Calculated properties

At the HSE06 level, CsCl-type LaAg shows a volume of 28.3 Å³/atom. As measured, it has a volume of 26.58 Å³/atom (diffraction).
At the HSE06 level, V₃TaN [Pm3̄m, cubic] shows a volume of 12.4 Å³/atom.